DFT results

According to r²SCAN+rVV10, OsAg₂CsBr₈ (P1̄) has a volume per atom of 30.2 Å³/atom.
According to PBEsol, GaCuPt₄ (C2/m) has a volume per atom of 14.2 Å³/atom.
At the r²SCAN+rVV10 level, Nb₈CoSi₂Te₈ (C2) shows a volume per atom of 24.9 Å³/atom.
At the PBEsol level, AlIn₂As₂Sb (P3̄m1) (-1.5% (0001) biaxial strain) shows a volume per atom of 22.3 Å³/atom.
At the PBEsol level, NiFeAs (P6̄2m) (remark: not the ground state) shows a volume per atom of 11.9 Å³/atom.
Experiment gives ScAlO3 (Pnma) a volume of 9.30 Å³/atom (diffraction). According to r²SCAN, ScAlO₃ (scandium orthoaluminate) (C2/m) has a volume per atom of 11.2 Å³/atom.
According to PET-MAD-S 1.6 (machine-learned potential), Ti₃Ta₄ (P6/mmm) has a volume per atom of 17.7 Å³/atom.
At the r²SCAN+D3(BJ) level, InLiSSe (I2₁2₁2₁) (ε_[100] = +3%, uniaxial) shows a volume per atom of 24.2 Å³/atom.
According to HSE06, Li2InGaO4 (I-4) has a volume per atom of 11.8 Å³/atom.
At the HSE06 level, Zn₄AgLi₃Pd₄Ba₄ (R3m) shows a volume per atom of 25.2 Å³/atom.
According to revTPSS, GaIr₂Ca₂Si (P4mm) has a volume per atom of 20.2 Å³/atom.
According to r²SCAN, ZnAg₂F₈ (P2₁/c) has a volume per atom of 13.4 Å³/atom.
According to MACE-MPA-0 (machine-learned potential), Pd5Cu (P4/mmm) has a volume per atom of 15.0 Å³/atom.
According to PET-OMAD-S (machine-learned potential), AlGaIn₆P₈ (R3m) has a volume per atom of 24.1 Å³/atom.
According to PBEsol, ZnCdRb₂As₂ (P6̄m2) has a volume per atom of 30.0 Å³/atom.
As measured, Te (P3121) has a volume of 34.00 Å³/atom (diffraction). At the OFR2 level, trigonal tellurium shows a volume per atom of 33.1 Å³/atom.
At the r²SCAN+rVV10 level, BOS (P1) shows a volume per atom of 14.7 Å³/atom.
According to PET-OMat-S (machine-learned potential), GaNiRuSc (F4̄3m) has a volume per atom of 14.4 Å³/atom.
At the r²SCAN level, Sc3AgN (I4/mcm) shows a volume per atom of 17.1 Å³/atom.
According to N12, CuAu3I4 (P-43m) has a volume per atom of 31.8 Å³/atom.
At the r²SCAN level, Zn₃MnTe₄ (P4̄2m) (+1.6% (110) biaxial strain) shows a volume per atom of 29.9 Å³/atom.
At the r²SCAN level, Ca4Ag2AuZn (R-3m) shows a volume per atom of 24.4 Å³/atom.
At the r²SCAN level, In₂AgCuPd₂Zr₂ (P4̄m2) shows a volume per atom of 17.8 Å³/atom.
At the r²SCAN level, Cr₄W₃V₂ (P3̄m1) shows a volume per atom of 13.5 Å³/atom.